{"compound": "CsRbGeI₄", "space_group": "I4mm", "method": "r2SCAN+rVV10", "field gradient Vzz (Cs) [×10²¹ V/m²]": -0.82, "field gradient's asymmetry (Cs)": 0.00, "quadrupole coupling size (Cs) [MHz]": 0.068, "highest NQR line (Cs) [MHz]": 0.015, "field gradient Vzz (Rb) [×10²¹ V/m²]": -1.05, "field gradient's asymmetry (Rb)": 0.00}
{"compound": "NiInGaO₄", "space_group": "Imma", "method": "r2SCAN+U", "mean Bader charge (Ni) [e]": 1.32, "mean Bader charge (In) [e]": 1.96, "mean Bader charge (Ga) [e]": 1.93, "mean Bader charge (O) [e]": -1.30}
{"compound": "HeZn6O6", "space_group": "Pm-3", "method": "DFT-r2SCAN", "electron density of states mass [m_e]": 0.31, "effective density of conduction states at 300 K [per cm³]": 4.3e+18, "distance to the next conduction band [eV]": 4.74, "hole mass [m_e]": 1.6, "hole density of states mass [m_e]": 4.4, "effective density of valence states at 300 K [per cm³]": 2.3e+20}
{"compound": "FeGe₂ (100) surface", "space_group": "I4/mcm", "system": "terminated by Ge over Fe", "method": "DFT-r2SCAN", "moment within spheres of topmost atoms (Fe) [μB]": 1.98}
{"compound": "4H-SiC", "space_group": "P6₃mc", "system": "vanadium dopant on a Si site", "method": "DFT-r2SCAN", "transition level above valence band (+1/0) [eV]": 0.99, "transition level above valence band (0/-1) [eV]": 1.76}
{"compound": "VMnNiIr", "space_group": "Pmmm", "method": "DFT-r2SCAN", "sizes of spin moments (with spin-orbit coupling, V) [μB]": 1.30, "sizes of spin moments (with spin-orbit coupling, Mn) [μB]": 3.32, "sizes of spin moments (with spin-orbit coupling, Ni) [μB]": 0.31, "sizes of spin moments (with spin-orbit coupling, Ir) [μB]": 0.22, "net spin moment (with spin-orbit coupling) [μB per formula unit]": 2.40}
{"compound": "FeAsO2Cl", "space_group": "P21/m", "method": "r2SCAN+U", "nearest neighbours (As–O) [Å]": 1.83, "nearest neighbours (Fe–O) [Å]": 2.14, "nearest neighbours (Fe–Cl) [Å]": 2.47}
{"compound": "LiNbO3", "space_group": "C2/c", "method": "DFT-r2SCAN", "gap slope with pressure [meV/GPa]": 15.4, "calculated gap slope with log volume [eV]": -1.07, "calculated least direct gap slope with log volume [eV]": -0.64, "hydrostatic bulk modulus [GPa]": 69.9, "experiment": "LiNbO3 (R3c): bulk modulus 112 GPa"}
{"compound": "BeZnGe₂As₄ (001) surface", "space_group": "I4̄", "system": "terminated by a half layer of ZnGe over 2 As, from the bulk band edges", "method": "DFT-r2SCAN", "surface ionization energy [eV]": 4.48}
{"compound": "ε-Fe₂O₃", "method": "r2SCAN+U+rVV10", "magnetic moment [μB/atom]": 0.00, "experiment": "Fe2O3 (Pna21): saturation moment per atom 0.09378 μB (nanostructure, 5 K, SQUID magnetometry)"}
{"compound": "CaCo2Ge2", "space_group": "I4/mmm", "method": "DFT-r2SCAN", "hydrostatic bulk modulus [GPa]": 84.3}
{"compound": "glassy Hf₀.₅₆Si₀.₂₇Al₀.₁₇OxNy (N/(N+O) = 0.06)", "method": "r2SCAN+rVV10", "remark": "a learned potential made the glass", "mean Born charge (Al) [e]": 2.97, "mean Born charge (Hf) [e]": 4.75, "mean Born charge (N) [e]": -2.58, "mean Born charge (O) [e]": -2.19, "mean Born charge (Si) [e]": 3.44}
{"compound": "Pd₃Au₂Sn₂", "space_group": "C2/m", "method": "DFT-r2SCAN", "interband ε2 (0.5 eV)": 64, "interband ε2 (0.75 eV)": 45, "interband ε2 (1 eV)": 35, "interband ε2 (1.25 eV)": 24, "interband ε2 (1.5 eV)": 18, "interband ε2 (2 eV)": 14}
{"compound": "Mn2CrO6", "space_group": "P42/mnm", "method": "r2SCAN+U", "density [g/cm³]": 5.12}
{"compound": "PdAg₂F", "space_group": "P4/mmm", "method": "DFT-r2SCAN", "mean Bader charge (Pd) [e]": -0.10, "mean Bader charge (Ag) [e]": 0.42, "mean Bader charge (F) [e]": -0.74}
{"compound": "La₅Si₂BO₁₃ (010) surface", "space_group": "Pm", "system": "terminated by a half layer of La over 2 O, from the bulk band edges", "method": "DFT-HSE06", "surface electron affinity [eV]": -0.99}
{"compound": "Nb₅Rh", "space_group": "P2/m", "method": "DFT-PBEsol", "volume [Å³/atom]": 16.8}
{"compound": "SrNiSb2O6", "space_group": "R3", "system": "on the lattice of SrPdSb2O6", "method": "DFT-PBEsol", "mean distance to the nearest neighbour [Å]": 2.126, "mean distance from the Ni site to its 6 nearest neighbours [Å]": 2.275}
{"compound": "BiAlO₃", "space_group": "R3̄", "method": "r2SCAN+rVV10", "energy above hull [meV/atom]": 64, "cohesive energy [eV/atom]": 5.28, "density [g/cm³]": 6.70, "formation energy with spin-orbit coupling [eV/atom]": -2.237, "experiment": "BiAlO3 (perovskite, R3c): density 8.201 g/cm³ (from unit-cell volume)"}
{"compound": "SrMg₂Al₂N₄", "space_group": "Cm", "method": "DFT-r2SCAN", "rms displacement along one axis at 0 K (Sr) [Å]": 0.040, "rms displacement along one axis at 0 K (Mg) [Å]": 0.048, "rms displacement along one axis at 0 K (Al) [Å]": 0.043, "rms displacement along one axis at 0 K (N) [Å]": 0.053}
{"compound": "HfRh₄Cu₂Si", "space_group": "P4/mmm", "method": "DFT-HSE06", "formation energy [eV/atom]": -0.77}
{"compound": "Pd₄Au₅In", "space_group": "P1̄", "method": "DFT-r2SCAN", "states at Fermi level with spin-orbit coupling [per eV per atom]": 0.27}
{"compound": "Zr₆PtAs₂", "space_group": "P6̄2m", "method": "DFT-r2SCAN", "absorption of a small sphere in water (400 to 700 nm) [μm²/μm³]": 15, "absorption of a small sphere in water (700 to 1350 nm) [μm²/μm³]": 4.0}
{"compound": "glassy S₂₄Sb₃₈Se₁₄Te₂₄", "method": "r2SCAN+rVV10", "remark": "a learned potential made the glass", "static dielectric constant": 35.9}